Simulation summary

crystal  space group  case  functional  result  experimental value
ErBiGeO5  Pbca, orthorhombic  -  r2SCAN meta-GGA  mean electron mass 0.55 m_e  -
Al2AsP  P-4m2, tetragonal  aluminum-site nickel (Ni_Al), growth conditions giving the lowest defect formation energy  r2SCAN with HSE06 band edges  formation energy with Fermi level in mid gap 1.86 eV  -
HgScAu2Si2  P-6m2, hexagonal  +3% (0001) biaxial strain  M06-SX  calculated band gap 0.00 eV  -
KBaAlMoO6  F-43m, cubic  -  r2SCAN meta-GGA  net moment 0.00 μB/atom  -
molybdenum monoarsenide (MoAs)  P3m1, trigonal  neutral arsenic self-interstitial (As_i), supercell of 36 atoms  HSE06 hybrid DFT  density of states within about 0.4 eV of the Fermi level 0.336 states/eV per atom  -
Zr2V3Pt  P6_3/mmc, hexagonal  -  r2SCAN meta-GGA  net moment 0.00 μB/atom  -
Cd2ZnS3  Imm2  S on Cd's site  r2SCAN with HSE06 band edges  zero phonon line (electron capture at charge +1) 1.79 eV; relaxation energy (electron capture at charge +1) 0.44 eV; mean phonon energy (electron capture at charge +1) 22 meV; lower bound on the Huang Rhys factor (electron capture at charge +1) 19.7; classical barrier to nonradiative capture (electron capture at charge +1) 1.02 eV; emission peak if radiative (electron capture at charge +1) 1.34 eV  -
WAlO4  Cmmm, orthorhombic  uniaxial [010] strain of -0.75%  HSE06 hybrid DFT  volume 9.8 Å³/atom  unstrained WAlO4 (C2/m): volume 9.78 Å³/atom (diffraction)
Ba4SbAsO  I4mm, tetragonal  -  r2SCAN+rVV10  mean phonon frequency (Ba) 78 cm-1; mean phonon frequency (Sb) 83 cm-1; mean phonon frequency (As) 102 cm-1; mean phonon frequency (O) 282 cm-1  -
CaLaCo4As4  P4/mmm, tetragonal  -  r2SCAN meta-GGA  elastic constant (C11) 206 GPa; elastic constant (C12) 37.1 GPa; elastic constant (C13) 76.0 GPa; elastic constant (C33) 98.6 GPa; elastic constant (C44) 64.4 GPa; elastic constant (C66) 60.8 GPa  -
Fe5Ni2  I4/mmm, tetragonal  -  PBEsol+DMFT at 600 K with a fixed double counting, paramagnetic  paramagnet's gap by DMFT 0.0 eV; largest instantaneous local moment along one axis by DMFT 2.59 μB; paramagnet's largest lasting local moment along one axis by DMFT 2.25 μB  -
YCu2  Imma, orthorhombic  -  optB86b-vdW  elastic constant C33 131 GPa; elastic constant C44 17.4 GPa; elastic constant C66 18.5 GPa  -
Ca4(CN2)N2  Pnma, orthorhombic  electron transport  HSE06 + spin-orbit coupling  Seebeck coefficient at 900 K (doping 1e+18 per cm³) -563 μV/K; Seebeck coefficient at 900 K (doping 1e+19 per cm³) -366 μV/K; Seebeck coefficient at 900 K (doping 1e+20 per cm³) -180 μV/K; Seebeck coefficient at 900 K (doping 1e+21 per cm³) -52 μV/K  -
SnWO3  R3m, rhombohedral  -  r2SCAN+rVV10  net moment 0.00 μB/atom  -
Na3AgO2  Ibam, orthorhombic  electron transport  r2SCAN + spin-orbit coupling  Seebeck coefficient at 300 K (doping 1e+18 per cm³) -447 μV/K; Seebeck coefficient at 300 K (doping 1e+19 per cm³) -253 μV/K; Seebeck coefficient at 300 K (doping 1e+20 per cm³) -91 μV/K; Seebeck coefficient at 300 K (doping 1e+21 per cm³) -22 μV/K  -
SrY4Rh5  P4/mmm, tetragonal  -  r2SCAN meta-GGA  wavelength (dip in reflectance) 440 nm; reflectance (dip in reflectance) 35 %  -